Computed values

When monoclinic BaZr2O5 (C2/m) is calculated with DFT (r2SCAN), the DOS effective mass md* of the conduction band is 1.3 m_0, the effective DOS Nc (T = 300 K) is 3.9e+19 per cm³, the spacing of the two lowest CBs is 0.23 eV, the valence-band hole effective mass is 4.9 m_0, the density-of-states mass md* for holes is 5.7 m_0 and the Nv at 300 K is 3.4e+20 per cm³. When orthorhombic Ta2Nb3Ru (Cmmm) is calculated with DFT (r2SCAN), the real relative permittivity (n² − k²) at 633 nm is -5.1 and the imaginary part of the relative permittivity at 633 nm is 30. We ran DFT (r2SCAN) on tetragonal VMnGa (I4mm) and found that its magnetisation μ0M is 0.27 T and its degree of spin polarisation at the Fermi energy is 40 %. We ran B3LYP on palmierite-type strontium orthophosphate and found that its calculated band gap is 7.6 eV. We ran DFT (r2SCAN) on monoclinic Na3GaB4O9 (P21/m) and found that its stiffness matrix element C44 is 48.5 GPa, its stiffness matrix element C55 is 27.8 GPa, its stiffness matrix element C66 is 22.8 GPa, its stiffness matrix element C15 is -14.3 GPa, its stiffness matrix element C25 is 1.6 GPa and its stiffness matrix element C35 is -16.3 GPa. We ran r²SCAN+rVV10 on a film of P-6m2 TaN(10-10) on F-43m SiGe(110) and found that its smallest cross-interface atomic separation is 1.79 Å and its interface dipole potential step ΔV is 1.20 eV. We ran DFT (r2SCAN) on hexagonal Ti6RhSn2 (P-62m) and found that its shear modulus G is 58.8 GPa, its elastic modulus is 153 GPa, its Poisson's ratio σ is 0.30, its ρ is 6.47 g/cm^3, its modulus of hydrostatic compression is 127 GPa and its universal anisotropic index is 0.41. When a Pm-3m TbMg(110) contact on I-42d ZnSiAs2(110) is calculated with r²SCAN+rVV10 with HSE06 band edges (remark: this method failed a lab check: a barrier's change between two metals on one substrate; 4f levels left out), the electron injection barrier is 0.783 eV and the hole injection barrier is 0.910 eV. We ran DFT (r2SCAN) on monoclinic HfZrCoSi2 (C2/m) and found that its stiffness matrix element C44 is 122 GPa, its stiffness matrix element C55 is 109 GPa, its stiffness matrix element C66 is 122 GPa, its stiffness matrix element C15 is -5.0 GPa, its stiffness matrix element C25 is 5.1 GPa and its stiffness matrix element C35 is 8.8 GPa. When monazite neodymium orthophosphate is calculated with BLYP, the isotropic shear modulus is 50.7 GPa, the polycrystalline elastic modulus E is 131 GPa, the ν (polycrystalline) is 0.292, the elastic modulus C11 is 219 GPa, the elastic modulus C12 is 66.7 GPa and the elastic modulus C13 is 73.0 GPa. As measured, NdPO4 (P21/c) has a shear modulus of 61 GPa (monazite) and a Young's modulus of 164 GPa (polycrystal). We ran DFT (r2SCAN) on tetragonal Ta2Co2Zn (P4/mbm) and found that its stiffness matrix element C11 is 263 GPa, its stiffness matrix element C12 is 161 GPa, its stiffness matrix element C13 is 138 GPa, its stiffness matrix element C33 is 327 GPa, its stiffness matrix element C44 is 103 GPa and its stiffness matrix element C66 is 106 GPa. We ran MGGAC on trigonal TaNbS4 (P3m1) (4/4 SL) and found that its density of states N(E) averaged over approximately EF ± 0.4 eV is 0.548 states/eV per atom. When tetragonal Rh5Cu4 (I4/mmm) is calculated with MACE-MPA-0 (machine-learned potential), the lowest optical-branch frequency at the BZ center (negative for an imaginary mode) is 110.5 1/cm. When tetragonal CeZnSbN (P4/nmm) is calculated with hybrid DFT (HSE06), the calculated smallest valence-to-conduction band separation at the same k-point is 0.35 eV, the calculated E_gap with SO coupling is 0.17 eV and the calculated smallest direct gap including spin–orbit coupling (SOC) is 0.17 eV. We ran hybrid DFT (HSE06) on monoclinic Rb2YGaBr6 (P21/c) and found that its calculated band gap is 4.0 eV. We ran DFT (r2SCAN) on pyrochlore gadolinium hafnate and found that its stiffness matrix element C11 is 322 GPa, its stiffness matrix element C12 is 112 GPa and its stiffness matrix element C44 is 99.3 GPa. When GaAl2Sb3 (I-4m2) (at 0.5 GPa) is calculated with MS0, the calculated band gap is 1.0 eV. We ran DFT (r2SCAN) on monoclinic Sr3AlSi3 (C2/m) and found that its calculated band gap is 0.0 eV. When monoclinic Cu2CdGeTe3S (Cm) is calculated with r²SCAN with spin–orbit coupling (remark: The undoped crystal's own electrons and holes change the coefficient by 10 μV/K or more up to 10¹⁸ per cm³ at 300 K, up to 10¹⁹ at 600 K and up to 10²⁰ at 900 K, and the second set's often at heavier doping and lower temperature too. Those values, of which some even have their sign reversed, hang on the gap, and on giving electrons and holes the same relaxation time. r2SCAN usually makes a gap too narrow. HSE06 gives these bands a gap of 0.66 eV), the largest principal value of the undoped σ/τ tensor at 300 K is 0.067 ×10¹⁸ per Ω m s, the largest principal value of the undoped σ/τ tensor at 600 K is 0.77 ×10¹⁸ per Ω m s, the largest principal value of the undoped σ/τ tensor at 900 K is 2.3 ×10¹⁸ per Ω m s, the intrinsic conductivity per relaxation time σ/τ at 300 K along the second most conductive axis is 0.043 ×10¹⁸ per Ω m s, the intrinsic conductivity per relaxation time σ/τ at 600 K along the second most conductive axis is 0.52 ×10¹⁸ per Ω m s and the intrinsic conductivity per relaxation time σ/τ at 900 K along the second most conductive axis is 1.7 ×10¹⁸ per Ω m s. We ran DFT (r2SCAN) on Ca2MgAu6 (P-3m1) and found that its intraband plasma frequency is 4.93 eV, its Fermi velocity vF (rms) is 7.29 ×10⁵ m/s, its ρ0 × λ is 16.4 ×10⁻¹⁶ Ω m², its ωp,min is 3.54 eV, its ħω_p (max) is 5.49 eV and its product of resistivity and electron mean free path along the most favourable axis is 13.9 ×10⁻¹⁶ Ω m². When P63/mmc Zr2InN(0001) on I41/amd ScVO4(101) is calculated with r²SCAN+rVV10 with HSE06 band edges (remark: this method failed a lab check: a barrier's change between two metals on one substrate), the electron injection barrier is 0.11 eV and the hole injection barrier is 4.03 eV. We ran r²SCAN+rVV10 on cubic AlTi4Te8 (F-43m) and found that its net magnetization is 0.0 μB per atom. When tetragonal Sc3ZnAlIn (I4/mmm) is calculated with r²SCAN+D3(BJ)+SOC, the formation energy per atom is -0.5 eV atom⁻¹. When Ir4Tl4AlB (C2/m) is calculated with PET-OMAD-S (machine-learned potential), the V/N is 17 Å3/atom.